DFT results

PBEsol predicts that tetragonal diplatinum silicide has a lowest optical phonon at the zone centre (negative if imaginary) of 137.6 cm⁻¹.
MACE-MPA-0 (machine-learned potential) predicts that NiCuAl in I4mm has a lowest optical phonon at the zone centre (negative if imaginary) of 187.3 cm⁻¹.
PET-OMAD-S (machine-learned potential) predicts that GaBPSb in P3m1 has a lowest optical phonon at the zone centre (negative if imaginary) of 75.78 cm⁻¹.
PBEsol gives otavite (cadmium carbonate) ([0001] axis strained uniaxially by +1.5%) a lowest optical phonon at the zone centre (negative if imaginary) of 89.34 cm⁻¹, a mean lattice thermal conductivity at 300 K of 3.816 W/(m K), a lattice thermal conductivity along the c axis at 300 K of 3.644 W/(m K) and a mean lattice thermal conductivity at 300 K with a single isotope of each element of 3.853 W/(m K).
optB88-vdW predicts that InTe (indium monotelluride) in #12 has a lowest optical phonon at the zone centre (negative if imaginary) of 44.86 cm⁻¹.
PBEsol gives anatase TiO2 in I41/amd a lowest optical phonon at the zone centre (negative if imaginary) of 139.6 cm⁻¹, a mean lattice thermal conductivity at 300 K of 9.426 W/(m K), a lattice thermal conductivity across the c axis at 300 K of 11.29 W/(m K), a lattice thermal conductivity along the c axis at 300 K of 5.694 W/(m K) and a mean lattice thermal conductivity at 300 K with a single isotope of each element of 9.455 W/(m K). Experiment gives TiO2 (I41/amd) a thermal conductivity of 13.9 W/(m K) (film, 345 nm, in the basal plane, 295 K, beam-offset time-domain thermoreflectance) and a thermal conductivity of 4.3 W/(m K) (film, 345 nm, along c, 295 K, time-domain thermoreflectance). Experiment gives TiO2 (anatase, I41/amd) a thermal conductivity of 5.7 W/(m K) (300 nm polycrystalline sputtered film, through-thickness, electrical conductivity below 3 S/m, pulsed light heating thermoreflectance).
PET-OMAD-S (machine-learned potential) predicts that GeO2 (germanium dioxide) in #136 (at the lattice parameters of OsO2) has a lowest optical phonon at the zone centre (negative if imaginary) of 134.9 cm⁻¹.
PBEsol gives GaAlNP in #156 a lowest optical phonon at the zone centre (negative if imaginary) of 110.2 cm⁻¹.
WC gives rubidium platinum carbide (Rb2PtC2) in #164 (at the lattice parameters of Cs2PtC2) a lowest optical phonon at the zone centre (negative if imaginary) of 30.17 cm⁻¹.
PBEsol gives PbSn2 in Fm-3m a lowest optical phonon at the zone centre (negative if imaginary) of 70.99 cm⁻¹.
r2SCAN predicts that intermetallic CuPt in #187 has a lowest optical phonon at the zone centre (negative if imaginary) of 95.14 cm⁻¹, a resistivity from phonons at 300 K (in the basal plane) of 3.537 μΩ cm, a resistivity from phonons at 300 K (along c) of 7.530 μΩ cm, an electron-phonon coupling constant λ of 0.190 and an electrons' mean free path at 300 K of 19.98 nm.
PBEsol gives half-Heusler lithium zinc arsenide ((001) in-plane biaxial strain of -3%) a lowest optical phonon at the zone centre (negative if imaginary) of 190.1 cm⁻¹, a mean lattice thermal conductivity at 300 K of 8.812 W/(m K), a lattice thermal conductivity across the c axis at 300 K of 8.383 W/(m K), a lattice thermal conductivity along the c axis at 300 K of 9.669 W/(m K) and a mean lattice thermal conductivity at 300 K with a single isotope of each element of 9.034 W/(m K).
SevenNet-l3i5 (machine-learned potential) gives Ca3BN3 in #123 ((001) in-plane biaxial strain of -3.6%) a lowest optical phonon at the zone centre (negative if imaginary) of 99.17 cm⁻¹.
PBEsol gives intermetallic TiTaCu2 in #187 a lowest optical phonon at the zone centre (negative if imaginary) of 67.04 cm⁻¹.
LDA predicts that sodium arsenide (NaAs3) in #166 has a lowest optical phonon at the zone centre (negative if imaginary) of -93.88 cm⁻¹.
PBEsol gives TaNbCN in #25 a lowest optical phonon at the zone centre (negative if imaginary) of 169.1 cm⁻¹, an electron-phonon coupling constant λ of 0.438 and an electrons' mean free path at 300 K of 5.144 nm.
revPBE predicts that antifluorite Li2S in Fm-3m (+1.5% shear strain between [110] and [001]) has a lowest optical phonon at the zone centre (negative if imaginary) of 300.5 cm⁻¹.
PBEsol predicts that magnesium zinc oxide (MgZnO2) in #187 has a lowest optical phonon at the zone centre (negative if imaginary) of 197.2 cm⁻¹, a mean lattice thermal conductivity at 300 K of 28.32 W/(m K), a lattice thermal conductivity across the c axis at 300 K of 22.86 W/(m K), a lattice thermal conductivity along the c axis at 300 K of 39.22 W/(m K) and a mean lattice thermal conductivity at 300 K with a single isotope of each element of 29.38 W/(m K).
EAM (force field) predicts that gamma-TiAl in P4/mmm has a lowest optical phonon at the zone centre (negative if imaginary) of 272.3 cm⁻¹.
LDA gives intermetallic YCdPb in #216 a lowest optical phonon at the zone centre (negative if imaginary) of 105.2 cm⁻¹.
PBEsol predicts that scandium gallium nitride (Sc2GaN3) in #164 has a lowest optical phonon at the zone centre (negative if imaginary) of 115.8 cm⁻¹, a mean lattice thermal conductivity at 300 K of 10.58 W/(m K), a lattice thermal conductivity across the c axis at 300 K of 11.97 W/(m K), a lattice thermal conductivity along the c axis at 300 K of 7.820 W/(m K) and a mean lattice thermal conductivity at 300 K with a single isotope of each element of 10.63 W/(m K).
PBEsol predicts that gamma''-iron mononitride (under biaxial strain of +2.4% in the (001) plane, other dimensions fixed) has a lowest optical phonon at the zone centre (negative if imaginary) of 608.0 cm⁻¹.
PBEsol gives intermetallic MnFeCoNi in #47 a lowest optical phonon at the zone centre (negative if imaginary) of 153.5 cm⁻¹.
MACE-MPA-0 (machine-learned potential) predicts that vanadium cobalt nickel silicide (V3Co2NiSi3) in #156 has a lowest optical phonon at the zone centre (negative if imaginary) of 84.93 cm⁻¹.
PBEsol gives Al2PSb in #115 ([110] axis strained uniaxially by -1.2%) a lowest optical phonon at the zone centre (negative if imaginary) of 88.98 cm⁻¹, a mean lattice thermal conductivity at 300 K of 31.72 W/(m K), a lattice thermal conductivity across the c axis at 300 K of 35.31 W/(m K), a lattice thermal conductivity along the c axis at 300 K of 24.54 W/(m K) and a mean lattice thermal conductivity at 300 K with a single isotope of each element of 32.44 W/(m K).
PBEsol predicts that 6H-silicon carbide in #186 (initial symmetry P63mc, configuration 1) has a lowest optical phonon at the zone centre (negative if imaginary) of 139.7 cm⁻¹ and a lattice thermal conductivity across the c axis at 300 K of 411.6 W/(m K). As measured, it has a thermal conductivity of 490 W/(m K) (6H, single crystal, in the basal plane, 300 K, high purity).
PBE+D3(BJ) gives 3R-tungsten disulfide in #160 ([11-20] axis strained uniaxially by -0.8%) a lowest optical phonon at the zone centre (negative if imaginary) of 295.8 cm⁻¹, a mean electronic relative permittivity of 11.74 and a long-wavelength refractive index (mean over directions) of 3.426. Measurements on unstrained WS2 (3R, R3m) find an electronic permittivity of 6.8 (along c, from reflectance at 0.83 um, at liquid-nitrogen temperature). Measurements on unstrained WS2 (layered, uniaxial, P63/mmc) find a refractive index of 2.44 (at 1550 nm, along c, spectroscopic ellipsometry).
PBEsol predicts that ZnO (zinc oxide) in #216 ((111) in-plane biaxial strain of +3%) has a lowest optical phonon at the zone centre (negative if imaginary) of 352.8 cm⁻¹, a mean lattice thermal conductivity at 300 K of 46.51 W/(m K), a lattice thermal conductivity across the c axis at 300 K of 48.10 W/(m K), a lattice thermal conductivity along the c axis at 300 K of 43.33 W/(m K) and a mean lattice thermal conductivity at 300 K with a single isotope of each element of 50.57 W/(m K). As measured, unstrained ZnO (P63mc) has a thermal conductivity of 60 W/(m K) (ceramic, 298 K, 0.5% porosity) and a thermal conductivity of 54 W/(m K) (single crystal, along c, 300 K). As measured, unstrained ZnO (wurtzite, P63mc) has a thermal conductivity of 60 W/(m K) (in the basal plane).
PET-OMAD-S (machine-learned potential) predicts that alpha-sodium molybdate has a lowest optical phonon at the zone centre (negative if imaginary) of 110.6 cm⁻¹, a mean lattice thermal conductivity at 300 K of 2.352 W/(m K) and a mean lattice thermal conductivity at 300 K with a single isotope of each element of 2.407 W/(m K).
PBEsol predicts that LuH2Cl in #191 has a lowest optical phonon at the zone centre (negative if imaginary) of 12.93 cm⁻¹.
PBEsol gives tungsten molybdenum silicide (WMoSi) in #160 a lowest optical phonon at the zone centre (negative if imaginary) of 54.26 cm⁻¹.
PBE predicts that SnGeO4 in #65 (under biaxial strain of +2% in the (001) plane, other dimensions fixed) (remark: doubtful) has a lowest optical phonon at the zone centre (negative if imaginary) of 132.7 cm⁻¹.